r2SCAN+rVV10 run on PuBeKSe₃ (P2₁/m) finished: energy above hull = 79 meV/atom, cohesive energy = 4.23 eV/atom, density = 5.27 g/cm³, formation energy with spin-orbit coupling = -1.446 eV/atom
r²SCAN run on FeNa₂S₂ (Ibam) finished: energy above hull = 3 meV/atom, cohesive energy = 3.60 eV/atom, density = 2.71 g/cm³
r²SCAN run on AgGaO2 (Pna21) finished: elastic constant (C44) = 21.8 GPa, elastic constant (C55) = 15.7 GPa, elastic constant (C66) = 7.8 GPa
r²SCAN run on Zn₅Ag₇ (C2/m) finished: states at the Fermi level = 0.25 per eV per atom
r2SCAN+rVV10 run on SrBaSb₄ (Pm) finished: computed band gap = 0.00 eV
r²SCAN run on Au4InSn3 (P2/c) finished: formation energy = -0.12 eV per atom
r²SCAN run on ScLaSi (I4/mmm), (1 0 1) surface, Si-terminated, with Sc beneath finished: work function = 4.15 eV
r2SCAN+SOC run on SbSiTe3 (R-3) finished: r2SCAN gap with the coupling = 0.51 eV [measured: band gap = 0.6 eV (powder, optical absorption edge)]
r²SCAN run on Sn₂Ge₉Si₅ (R3m) finished: volume = 23.3 Å³ per atom
r2SCAN+rVV10 run on cubic YSe(100)/tetragonal AlInAs₂(001) [zincblende (100)] junction finished: shortest distance across = 3.00 Å, interface dipole = -1.11 eV
r2SCAN+SOC run on ZnNi₉Ti₂ (P4/mmm) finished: spin magnetisation = 0.12 T
PBEsol+DMFT run on TaW4MoAs6 (P3m1), +1.6% uniaxial strain along [0001] finished: largest lasting moment of a d shell in the paramagnet = 0.227 μB, largest instantaneous moment of a d shell = 1.809 μB, mass enhancement of the quasiparticles = 1.025
r2SCAN+SOC run on HfPb₃Li₂S₆ (C2/m) finished: valence spin splitting = 0.00 meV, valence spin splitting coefficient α = 0.00 eV Å, conduction spin splitting = 0.00 meV, conduction spin splitting coefficient α = 0.00 eV Å
r²SCAN run on Y₂C₃ (diyttrium tricarbide) (I4̄3d), dilute substitutional O impurity at the C site (O_{C}) (remark: with a chemical potential of -0.32 eV for the replaced atom) finished: heat of solution from its element = -3.11 eV
HSE06 run on Ni₂CoW (I4/mmm), (1 0 0) surface, thickness t = 3.5 Å (remark: doubtful: it includes the strain energy of another functional's geometry) finished: surface energy = 2.90 J/m²
r2SCAN+U shifted to the HSE06 gap run on KNiS₂O₈ (P3̄) finished: refractive index at 589 nm (across c) = 0.50, refractive index at 589 nm (along c) = 0.77
MS1 run on NbWS2Se2 (P3m1), neutral Se vacancy (site 4 of 4), 48-atom cell, from the pure elements (remark: doubtful: it includes the strain energy of another functional's geometry) finished: formation energy = 1.76 eV
r2SCAN+SOC run on laurionite-type barium hydroxide iodide, electrons in the conduction band finished: Seebeck coefficient at 300 K (doping 1e+18 per cm³) = -470 μV/K, Seebeck coefficient at 300 K (doping 1e+19 per cm³) = -278 μV/K, Seebeck coefficient at 300 K (doping 1e+20 per cm³) = -116 μV/K, Seebeck coefficient at 300 K (doping 1e+21 per cm³) = -38 μV/K
r2SCAN+rVV10 with HSE06 band edges run on zinc-blende MgSe (F-43m), Mg vacancy, in the growth that favours it most (remark: further charges may be stable) finished: formation energy with Fermi level in mid gap = 1.81 eV
r2SCAN with HSE06 band edges run on YSn₃ contact on InP(110) (remark: this method failed its lab check) finished: electron barrier = 0.30 eV, hole barrier = 1.04 eV
r2SCAN+U run on CoCa₂F₆ (P2₁/c) finished: hole mass (at 7° from c) = 43 m_e
PET-MAD-S 1.6 (machine-learned potential) run on YSe (yttrium monoselenide) (Fm3̄m), in the YPo lattice (remark: without LO-TO splitting) finished: highest zone-center phonon frequency = 101 cm⁻¹
r2SCAN+rVV10 run on orthorhombic RuSb₂(110)/half-Heusler TaRuSb(110) junction finished: work of separation = 1.93 J/m², shortest distance across = 2.51 Å, interface dipole = 0.20 eV
MACE-MPA-0 (machine-learned potential) run on Cu₄NiRh (P4/mmm) finished: bulk modulus = 150 GPa
r2SCAN+rVV10 run on Cs2SiF6 (Fm-3m), face: (1 0 0) finished: surface energy of the lowest termination of (100) = 0.38 J/m²
HSE06+SOC run on RbVO3 (Pbcm), electrons (remark: The electrons are so heavy that they may hop rather than move in bands, which the calculation assumes) finished: Seebeck coefficient at 300 K (doping 1e+18 per cm³) = -729 μV/K, Seebeck coefficient at 300 K (doping 1e+19 per cm³) = -531 μV/K, Seebeck coefficient at 300 K (doping 1e+20 per cm³) = -337 μV/K, Seebeck coefficient at 300 K (doping 1e+21 per cm³) = -172 μV/K
PET-OMAD-S (machine-learned potential) run on Al₂Ga₃N₂P₃ (I4̄m2) finished: volume = 16.0 Å³ per atom
r2SCAN+rVV10 run on In₂CuLiSe₄ (I4̄), (2 1 1) surface finished: surface energy = 0.68 J/m²
r2SCAN with HSE06 band edges run on andalusite (Al₂SiO₅), substitutional Ti impurity at the Al site (Ti_{Al}), Wyck. 4e, frac. coords [0, 0, 0.24] finished: emission width at 300 K (hole capture at charge 0) = 0.80 eV
r²SCAN run on Ir₂RhMg₃Y₂La (Amm2), Mössbauer hyperfine parameters of 193Ir finished: isomer shift against Ir metal (Ir) = 2.28 mm/s
r2SCAN with HSE06 band edges run on orthorhombic perovskite lanthanum gallium oxide, O-site vacancy (V_{O}), crystallographic site 8d, x/a = 0.23, y/b = 0.54, z/c = 0.73 (remark: further charges may be stable) finished: emission width at 300 K (hole capture at charge +1) = 0.61 eV
r²SCAN run on Al₂Ga₂SrBa (P4mm) finished: states at the Fermi level per eV per atom of its element (Ba 5d) = 0.18, states at the Fermi level per eV per atom of its element (Sr 4d) = 0.15, states at the Fermi level per eV per atom of its element (Ga 4s) = 0.009, states at the Fermi level per eV per atom of its element (Ga 4p) = 0.14, states at the Fermi level per eV per atom of its element (Al 3p) = 0.10